Computed values

Crystal	Space group	System	Theory	Remark	Result	experimental value
tetragonal LuCo$_{2}$Si$_{2}$	I4/mmm	-	r2SCAN	-	density 8.34 g/cm³; energy above competing phases -90 meV/atom; cohesive energy 5.37 eV/atom; states at Fermi level 0.39 per eV per atom	-
Si2H5O(OH)	P1	-	r²SCAN+D4	-	formation energy -0.78 eV/atom	-
tetragonal PdCr$_{2}$O$_{4}$	I4$_{1}$/amd	-	r2SCAN	-	largest atomic moment 2.34 μB; magnetisation 0.61 T; size of the spin polarisation at Fermi level 100 %	-
monoclinic FeTiSiO$_{5}$	C2/c	double counting: following, kelvin: 600	PBEsol+DMFT at 600 K, paramagnetic	-	paramagnet's gap by DMFT 1.4 eV; paramagnet's largest lasting local moment along one axis by DMFT 3.9 μB; largest instantaneous local moment along one axis by DMFT 3.94 μB	-
1T-tin diselenide	-	sheet, 2-layer	PBE+D3	-	cleavage energy 0.33 J/m2	-
BaCa3O4	I4/mmm	-	HSE06	-	net magnetic moment 0.00 μB/atom	-
PdSeS	P21/c	+1% uniaxial strain along [001]	rVV10	-	volume 21.4 Å³/atom	-
Th3P4-type La$_{3}$Te$_{4}$	-	-	r²SCAN+rVV10	-	density 6.84 g/cm³; energy above competing phases 1 meV/atom; cohesive energy 5.11 eV/atom; states at Fermi level 0.89 per eV per atom	-
hexagonal ZrMoP	P$\bar{6}$2m	-	PBE	-	net magnetic moment 0.00 μB/atom	-
trigonal cadmium metaarsenate	P$\bar{3}$1m	uniaxially strained by +2.25% along [0001]	PBEsol	-	lattice constant a 4.863 Å; lattice constant c 4.999 Å; density 5.810 g/cm³; mean distance to the nearest neighbour 1.905 Å; shortest distance from As to its first shell of neighbours 1.851 Å; longest distance from As to its first shell of neighbours 1.851 Å	unstrained CdAs2O6 (P-31m): a = 4.827, c = 4.866 Å (293 K, diffraction)
orthorhombic CaCuO(BO$_{3}$)	Pmma	-	r2SCAN	the magnetic order is undecided	largest atomic moment 0.27 μB; magnetisation 0.06 T; size of the spin polarisation at Fermi level 52 %; lead of parallel spins over the best other order 0.0 meV per magnetic atom	-
tetragonal Y$_{2}$MgSi$_{2}$	P4/mbm	-	r2SCAN	-	volume 21.8 Å³/atom	-